Simulation summary

formula, symmetry, system, experimental value, theory, remark, result
Nb2C, P-3m1, at 6 GPa, -, r2SCAN meta-GGA, -, volume per atom 13.8 A^3/atom
SiIBr2, #12, -, -, r2SCAN+D4, -, volume per atom 37.7 A^3/atom
hexagonal perovskite barium nickelate, -, -, volume 13.20 Å³/atom (diffraction), PBE+U, -, volume per atom 13.6 A^3/atom
MoWTaAs3, #156, on the lattice of TaWMoP3, -, PW91, -, D(E) averaged from about 0.2 eV below to about 0.2 eV above EF 0.453 states/eV per atom
niobium dioxide bromide (NbO2Br), #62, -, -, r2SCAN+rVV10, -, ΔEf -2.37 eV per atom
InAl2PAs2, I-4m2, "+1.5% biaxial strain in the (001) plane, other dimensions held", -, GGA-PBEsol, -, electron effective mass m* 0.09 mₑ
Pt2SrP, #180, -, -, r2SCAN meta-GGA, -, solar absorptivity of a planar surface 51 %; plasmonic quality factor −ε1/ε2 at 532 nm 0.00; R(532 nm) 45 %; daylight transmittance at a film thickness of 10 nm 29 %; reflectance contrast between polarisations at 532 nm 6 points
Mo2W, #139, "Ta_Mo, 1 in 18", -, PET-MAD-S 1.6 (machine-learned potential), -, energy of substitution -0.34 eV
LaRu2AsP, P4/nmm, -, -, "PBEsol, from the elastic constants", -, vL (polycrystal) 4.84 km s⁻¹; shear-wave speed in the polycrystal 2.73 km s⁻¹; Debye temperature (TD) derived from the elastic tensor 334 K
ordered Sc0.5Al0.5N, #156, "+3% biaxial strain in the (0001) plane, other dimensions held", -, GGA-PBE, -, lowest zone-center optical phonon frequency (negative if imaginary) 211.0 cm^-1; mean clamped-ion dielectric constant 5.958
CrSm2O6, #15, -, -, GGA-PBE, -, volume per atom 13.3 A^3/atom
GaAgTeSe, #9, -, -, r2SCAN+rVV10, -, electron effective mass for density of states calculations 0.09 mₑ; electron effective mass in the lightest direction 0.09 mₑ; maximum directional electron effective mass 0.11 mₑ; energy separation to the next conduction band at the CBM 1.56 eV; hole DOS mass 0.45 mₑ; smallest principal effective mass of holes 0.20 mₑ
Pb2Fe3Hf3Ge, #174, -, -, MS2, doubtful, D(E) averaged from about 0.4 eV below to about 0.4 eV above EF 0.540 states/eV per atom; electron spin polarization in an energy window around EF -38.11 %
cadmoselite (cadmium selenide), -, -, "electron mass 0.13 m_e (wurtzite, 300 K)", rSCAN, -, electron effective mass m* 0.09 mₑ
ZrSeTe, #156, "2D form, 3 layers", -, PBE+D3(BJ), -, energy of cleavage 0.51 J m-2
CuDyAs2, #129, -, -, r2SCAN meta-GGA, 4f moments left out, net magnetic moment μ 0.00 Bohr magnetons per atom
Cd3Pt4Tb, #139, -, -, r2SCAN meta-GGA, -, ΔEf -0.62 eV per atom
Li5Ir2Ga2, P-3m1, -, -, r2SCAN meta-GGA, -, density 7.48 g/cm^3; cohesive energy 3.47 eV per atom; electronic DOS g(EF) 0.30 per eV per atom
strontium thiocyanate (Sr(SCN)2), #12, -, -, r2SCAN meta-GGA, -, ε∞ 3.19; minimum optical phonon frequency at q = 0 76 cm^-1; maximum zone-center phonon frequency with LO-TO splitting 2150 cm^-1
PtNiZr2Ge2, #115, 1 + 1 superlattice, -, GGA-PBE, doubtful: it includes the strain energy of another functional's geometry, ΔEf -0.84 eV per atom
OsC2, #59, -, -, r2SCAN+rVV10, doubtful: it includes the strain energy of another functional's geometry, ΔEf 1.00 eV per atom
osbornite (titanium nitride), -, +0.8% uniaxial strain along [111], "unstrained TiN (Fm-3m): resistivity 21.7 μΩ cm (bulk); unstrained TiN (rock-salt, Fm-3m): resistivity 25 μΩ cm", GGA-PBEsol, -, lowest zone-center optical phonon frequency (negative if imaginary) 529.6 cm^-1; ρph(300 K) in the ab plane 14.40 μΩ-cm; phonon contribution to the c-axis resistivity at 300 K 14.74 μΩ-cm; electron-phonon interaction constant lambda 0.679; electron mean free path at 300 K 4.263 nm
MnSnO4, Pnc2, -, -, r2SCAN+rVV10, -, ΔEf -1.94 eV per atom
BiTaO4, C2/c, -, BiTaO4 (phase not stated): density 9.149 g/cm³ (from XRD lattice parameters), r2SCAN meta-GGA, -, density 9.53 g/cm^3; E_compound − E_competing phases 40 meV/atom; cohesive energy 5.99 eV per atom